Computed values

formula & symmetry & system & theory & remark & result & measured \\
\hline
stannite Cu2ZnSiS4 & I-42m & at 600 K & r²SCAN & - & phonon frequency at which cumulative κ_lat reaches 50% of the total 39 cm-1; phonon frequency at which cumulative κ_lat reaches 90% of the total 70 cm-1 & - \\
PdSr5P & P2_1/m, #11 & - & r2SCAN+rVV10 & - & ratio of bulk modulus to shear modulus 1.71; P-wave velocity VP 3.00 km s⁻¹; vt 1.72 km s⁻¹; Debye-averaged speed of sound 1.91 km s⁻¹; Debye temperature 167 K; minimum lattice thermal conductivity 0.31 W/mK & - \\
alpha-ZnP2O6 & C2/c & - & r²SCAN & - & static relative permittivity 6.8 & - \\
AlGaAsP & R3m, #160 & at 300 kelvin & r²SCAN & - & phonon frequency at which cumulative κ_lat reaches 50% of the total 67 cm-1; phonon frequency at which cumulative κ_lat reaches 90% of the total 126 cm-1 & - \\
Zn4Hg3CdSe8 & P3m1, #156 & (10-10) biaxial strain, ε = +0.8% & GGA-PBEsol & - & atomic volume 25.6 Å^3/atom & - \\
Ru6Si & P2_1/m, #11 & - & r²SCAN & - & density 11.32 g/cm³; energy above the lowest-energy combination of other phases 46 meV per atom; cohesive energy Ec 6.21 eV/atom; DOS at the Fermi level 0.69 per eV per atom & - \\
Ga2FeRu4Mg & P4/mmm, #123 & Mg_Ga^0 center (8-fold site), relative to the pure elements, supercell of 32 atoms & GGA-PBEsol & not the ground state & formation energy 1.49 eV & - \\
Cd8Hg23EuS32 & P-42m, #111 & - & r2SCAN+rVV10 & - & density 6.76 g/cm³; energy above the lowest-energy combination of other phases 49 meV per atom; cohesive energy Ec 2.41 eV/atom & - \\
Pt2NiTa & Pmmn, #59 & - & r²SCAN & - & net magnetic moment μ 0.00 μB per atom & - \\
C5FeO5 & C2/c, #15 & at a pressure of 1 GPa & HSE06+BSE & - & energy of the first bright exciton 2.499 eV & - \\
TiCrNaO4 & Imma, #74 & - & r2SCAN+U & - & Ti–O nearest-neighbor distance 1.96 Å; Cr–O nearest-neighbor distance 2.01 Å; Na–O nearest-neighbor distance 2.14 Å & - \\
ZrMg (100) & P4/nmm, #129 & film thickness 9.2 Å & vdW-DF3-opt1 & doubtful: it includes the strain energy of another functional's geometry & surface energy per unit area 1.46 J/m² & - \\
Zn5BeSSe5 & Pm, #6 & at a pressure of 1.5 GPa & r²SCAN & - & maximum distance from Be to its first-shell neighbors 2.321 Å; ΔV/V0 -2.057 % & - \\
V2Ca4O9 & P-3c1, #165 & - & r²SCAN & - & atomic volume 12.4 Å^3/atom & - \\
VBaF6 & R-3m, #166 & - & GGA-PBEsol & - & net magnetic moment μ 0.12 μB per atom & - \\
La2(HPO3)3·H2O (001) & C2/c, #15 & top layer H, then O, from the bulk band edges & HSE & - & conduction band minimum below the vacuum level 1.01 eV & - \\
LiS8 & P-1, #2 & at a pressure of 4.5 GPa & HSE06+D3(BJ) & - & atomic volume 17.4 Å^3/atom & - \\
Ba2P7Cl & P21/m & electrons & HSE06 with spin–orbit coupling & - & Seebeck coefficient S at T = 600 K and doping concentration 1e+18 cm⁻³ -594 μV/K; Seebeck coefficient S at T = 600 K and doping concentration 1e+19 cm⁻³ -396 μV/K; Seebeck coefficient S at T = 600 K and doping concentration 1e+20 cm⁻³ -210 μV/K; Seebeck coefficient S at T = 600 K and doping concentration 1e+21 cm⁻³ -76 μV/K & - \\
SnSe (tin(II) selenide) & P2_1/m, #11 & - & r2SCAN+rVV10 & - & atomic volume 26.8 Å^3/atom & SnSe (Fm-3m): volume = 27.27 Å³/atom (diffraction) \\
La7GeBi2N2 & I4/mmm & - & r2SCAN+rVV10 & - & electric field gradient Vzz at Ge -0.73 ×10²¹ V/m²; germanium electric field gradient (EFG) asymmetry parameter 0.00; magnitude of the Ge quadrupole coupling constant 3.44 MHz; highest Ge NQR frequency 0.573 MHz; electric field gradient Vzz at Bi -10.8 ×10²¹ V/m²; bismuth electric field gradient (EFG) asymmetry parameter 0.00 & - \\
Hg6S5Se & P31m, #157 & - & Stillinger-Weber (force field) & - & GH 23.23 GPa; polycrystalline Young's modulus (Hill) 62.29 GPa; elastic tensor component C11 98.05 GPa; elastic tensor component C12 51.36 GPa; elastic tensor component C13 46.53 GPa; elastic tensor component C33 102.8 GPa & - \\
Y11NbF36 & P1 & - & r²SCAN & - & heat of formation -4.32 eV/atom & - \\
wurtzite zinc(II) oxide & P6_3mc, #186 & (Sn_Zn + Al_Zn) complex & r²SCAN & - & pairing energy (energy released on pairing) for Al_Zn^+ + Sn_Zn^2+ -> (Al_Zn–Sn_Zn)^3+ -0.78 eV & - \\
CoKIO6 & P312, #149 & - & r²SCAN & - & net magnetic moment μ 0.00 μB per atom & - \\